First-principles data

crystal  symmetry  case  functional  remark  result  experiment
ferroelectric orthorhombic ZrO2(100)/Rb2PtCl6(100) interface  -  -  r2SCAN+rVV10  -  work of separation 0.295 J/m²; shortest distance across 2.88 Å; interface dipole 1.15 eV  -
B2 thallous bromide  -  -  B3LYP  -  computed band gap 3.34 eV  band gap = 2.68 eV (cubic, 298 K)
LaSnO  P4/nmm  (100) surface, ending in half a plane of LaSnO over LaSnO  r²SCAN  -  outer atoms move out from slab middle (La) -0.12 Å; outer atoms move out from slab middle (Sn) -0.58 Å; outer atoms move out from slab middle (O) 0.00 Å  -
C12H12BiCl3N2  P-1  -  r2SCAN+rVV10  -  elastic constant (C11) 56.6 GPa; elastic constant (C12) 32.5 GPa; elastic constant (C13) 4.7 GPa; elastic constant (C22) 36.3 GPa; elastic constant (C23) 7.5 GPa; elastic constant (C33) 15.3 GPa  -
Hf4TiS5Se5  P3m1  -1% biaxial strain in the (0001) plane  HSE06+D3(BJ)  doubtful: the run may have ended in a false, metastable or unconverged electronic or spin state  computed smallest direct gap 0.802 eV  -
Zr(10-10)/Zr3GeO8(001) interface  -  -  r2SCAN+rVV10  -  shortest distance across 2.08 Å; interface dipole -0.433 eV  -
HfAuIn  F-43m  -  r²SCAN  -  volume 22.1 Å³/atom  -
ErNiBC  P4/nmm  negative charge carriers (e⁻)  r2SCAN + SOC  The undoped crystal's own electrons and holes change the coefficient by 10 μV/K or more up to 10²¹ per cm³ at 300 K, up to 10²¹ at 600 K and up to 10²¹ at 900 K, and the second set's often at heavier doping and lower temperature too. Those values, of which some even have their sign reversed, hang on the overlap, and on giving electrons and holes the same relaxation time. r2SCAN can close a real gap  highest power factor over relaxation time (300 K) 0.14 ×10¹⁰ W/(m K² s); highest power factor over relaxation time (600 K) 0.32 ×10¹⁰ W/(m K² s); highest power factor over relaxation time (900 K) 1.1 ×10¹⁰ W/(m K² s)  -
Na2LiUBr6  P2_1/c  -  r2SCAN+U  -  electrons per atom (filled shells, U 6d) 1.7; electrons per atom (filled shells, U 5f) 3.2; band centre from the valence band top (filled shells, U 5f) -0.11 eV; electrons per atom (filled shells, Br 4p) 5.5; band centre from the valence band top (filled shells, Br 4p) -3.38 eV  -
CoS2(100)/c-BN(100) interface  -  -  r2SCAN+rVV10  this method failed a lab check: work of separation  work of separation 0.88 J/m²  -
Sn–Ge–Te glass (5 at.% Sn, 36 at.% Ge and 59 at.% Te)  -  -  r2SCAN+rVV10  a learned potential made the glass  harmonic heat capacity (500 K) 0.230 J/(g K); harmonic heat capacity (600 K) 0.231 J/(g K)  -
ScAg4Sn  F-43m  -  SevenNet-0 (machine-learned potential)  -  longitudinal speed of sound in a polycrystal 3.658 km/s; transverse speed of sound in a polycrystal 1.573 km/s; elastic Debye temperature 194.6 K  -
Ca2MoO5  C2  -  r²SCAN  -  energy of formation -2.84 eV/atom  -
Ti3Co2Cu3  P-62m  Ag_Cu defect, 1/9 substitution  LDA  doubtful: it includes the strain energy of another functional's geometry  substitution energy 0.16 eV  -
Fe7Ga  I4/mmm  -1.5% isotropic strain within the (110) plane  PBEsol+DMFT  -  computed band gap 0.00 eV  -
Mg2Co2Sn  P4/mbm  -  r²SCAN  -  net moment 0.00 μB/atom  -
C17H13N  C2/c  -  r2SCAN+rVV10  -  electrons per atom (filled shells, C 2p) 2.9; band centre from the valence band top (filled shells, C 2p) -4.51 eV; electrons per atom (filled shells, H 1s) 0.7; band centre from the valence band top (filled shells, H 1s) -5.59 eV; electrons per atom (filled shells, N 2p) 3.6; band centre from the valence band top (filled shells, N 2p) -3.21 eV  -
NiAl2ZrN4  Pm  -  r²SCAN  -  density 5.04 g/cm³; energy above competing phases 77 meV/atom; cohesive energy 5.85 eV/atom; states at Fermi level 0.03 per eV per atom  -
SmPS4  I4_1/acd  300 K  r²SCAN  -  cubic forces at classical thermal displacements percent of harmonic 16; four phonon percent of heat carrying phonons scattering 5; tunnelling percent of conductivity 13  -
Cu2ZnSiS4 (copper zinc silicon sulfide)  Pc  under uniaxial strain of +2% in the [100] direction  r²SCAN  -  lattice constant a 6.234 Å; lattice constant b 6.337 Å; lattice constant c 9.626 Å; density 3.996 g/cm³; mean distance to the nearest neighbour 2.210 Å; shortest distance from Zn to its first shell of neighbours 2.327 Å  Cu2ZnSiS4 (Pc): a = 6.134 Å (synchrotron powder X-ray diffraction, on the paper's own axes); unstrained Cu2ZnSiS4 (orthorhombic wurtz-stannite, Pmn21): density = 3.94 g/cm³ (observed)
ZnPS3/MoSeTe bilayer  -  -  r2SCAN+rVV10  -  binding energy 15.3 meV/Å²; spacing 3.73 Å; interface dipole -0.0556 eV  -
ZrTe5 (zirconium pentatelluride)  Cmcm  -  r2SCAN+rVV10  -  energy of formation -0.57 eV/atom  -
monoclinic wolframite-type copper(II) tungstate  -  -  OFR2  not the ground state  largest spin moment on one atom 0.635 μB  CuWO4 (P-1): ordered moment = 0.67 μB (for Cu)
MnInF6  P-1  -  r2SCAN+U  -  Curie temperature 4.4 K; mean field temperature 5.8 K; Curie Weiss temperature 5.8 K; magnon bandwidth 1.2 meV; spin wave stiffness 3.1 meV Å²; exchange stiffness 0.05 pJ/m  -
amorphous WO3  -  Co on W's site, mean over sites  HSE  this method failed its lab check; a learned potential made the glass  transition level above valence band (0/-2) 2.25 eV; transition level below conduction band (0/-2) 1.52 eV; transition level above valence band (-1/-3) 2.02 eV; transition level below conduction band (-1/-3) 1.75 eV; transition level above valence band (0/-3) 2.11 eV; transition level below conduction band (0/-3) 1.66 eV  -
CaAl2Si2O8 (CAS2)  P2_1  -  r²SCAN  -  energy above hull 4 meV/atom; cohesive energy 6.42 eV/atom; density 2.70 g/cm³  density = 2.7 g/cm³ (svyatoslavite, monoclinic)
Mg2ScUO6  R3  -  r2SCAN+U  -  electron density of states mass 14 m_e; effective density of conduction states at 300 K 1.3e+21 per cm³; distance to the next conduction band of its spin 0.00 eV; distance to the conduction bottom of the other spin 0.21 eV; hole density of states mass 33 m_e; effective density of valence states at 300 K 4.7e+21 per cm³  -
CaYb2O4  Pnma  -  HSE  -  computed band gap 4.57 eV  -
KY2AgO4  P-3m1  temperature: 300  r²SCAN  -  lattice thermal conductivity in its best direction at 300 K by the Boltzmann equation in r2SCAN 9.98 W/(m K); mean lattice thermal conductivity with one isotope of each element at 300 K by the Boltzmann equation in r2SCAN 8.34 W/(m K); share of the heat-carrying phonons' scattering that is by four-phonon collisions at 300 K by the Boltzmann equation in r2SCAN 9.1 %; free path beyond which half of the heat is carried at 300 K by the Boltzmann equation in r2SCAN 24.1 nm; lattice thermal conductivity along a at 300 K by the Boltzmann equation in r2SCAN 9.98 W/(m K); lattice thermal conductivity along b at 300 K by the Boltzmann equation in r2SCAN 9.98 W/(m K)  -
Ga27As26N  P1  As on N's site, in the growth that favours it most  r2SCAN with HSE06 band edges  Its formation energy is below zero at every Fermi level, so either the crystal takes up this defect in bulk, or a competing phase that would limit it isn't listed  formation energy with Fermi level at valence band top (charge 0) -1.28 eV  -
CaZn2N2  P-3m1  p-type conduction  r2SCAN + SOC  -  highest power factor over relaxation time (with a coefficient of at least 100 microvolt per K, 300 K) 8.8 ×10¹⁰ W/(m K² s)  -
Ni3RuGe2  Pmc21  -  r²SCAN  -  resistivity times mean free path along worst axis 44.4 ×10⁻¹⁶ Ω m²  -